{"formula": "ordered AlP0.875As0.125", "sg": "P3m1", "xc": "rMS-RPBEl", "hole eff. mass (directional harmonic avg.) [m0]": 0.436}
{"formula": "CsCuSe", "sg": "P63/mmc", "case": "on the lattice of TlCuSe", "xc": "DFT (PBEsol)", "hole eff. mass (directional harmonic avg.) [m0]": 0.229, "G_VRH [GPa]": 35.35, "E_Hill [GPa]": 93.05, "c11 [GPa]": 134.0, "c12 [GPa]": 69.09}
{"formula": "K2AlGaSe4", "sg": "I-4", "xc": "r2SCAN meta-GGA", "hole eff. mass (directional harmonic avg.) [m0]": 0.707, "highest Γ-point phonon frequency of the simulation cell [cm⁻¹]": 366.5, "mixing enthalpy with respect to I-42d KGaSe2 and I-42d KAlSe2 [meV/atom]": 0.590}
{"formula": "Ca2LaBiO6", "sg": "C2/m", "xc": "AM05", "hole eff. mass (directional harmonic avg.) [m0]": 1.534}
{"formula": "YGaOSe2", "sg": "P4/nmm", "xc": "r2SCAN meta-GGA", "hole eff. mass (directional harmonic avg.) [m0]": 0.489}
{"formula": "RbAgSb2S4", "sg": "C2", "xc": "r2SCAN meta-GGA", "hole eff. mass (directional harmonic avg.) [m0]": 0.601}
{"formula": "KCdSbCl6", "sg": "P312", "xc": "r2SCAN+SOC", "remark": "doubtful", "hole eff. mass (directional harmonic avg.) [m0]": 5.535}
{"formula": "2H-tungsten disulfide", "case": "[11-20], [1-100] shear strain component = +1.2%", "xc": "r2SCAN+D3(BJ)", "hole eff. mass (directional harmonic avg.) [m0]": 0.643, "E_strain [meV/atom]": 0.801, "τ_shear [GPa]": 1.190, "experimental value": "WS2 (single layer, P63/mmc): hole mass 0.4 m_e (monolayer, film, 110 K, ARPES)"}
{"formula": "Au2N4TeSe", "sg": "P1", "xc": "r2SCAN+rVV10", "hole eff. mass (directional harmonic avg.) [m0]": 1.620}
{"formula": "CaPb2Te3", "sg": "Immm", "case": "uniaxial [010] strain of -0.5%", "xc": "TASK", "hole eff. mass (directional harmonic avg.) [m0]": 0.207}
{"formula": "Ga2Al2NP3", "sg": "Cm", "case": "+1% biaxial strain in the (100) plane", "xc": "DFT-LDA", "hole eff. mass (directional harmonic avg.) [m0]": 0.244}
{"formula": "PtZr2S3Se3", "sg": "P3m1", "xc": "rVV10", "remark": "doubtful: the gap is so narrow that the bands may be inverted", "hole eff. mass (directional harmonic avg.) [m0]": 0.657}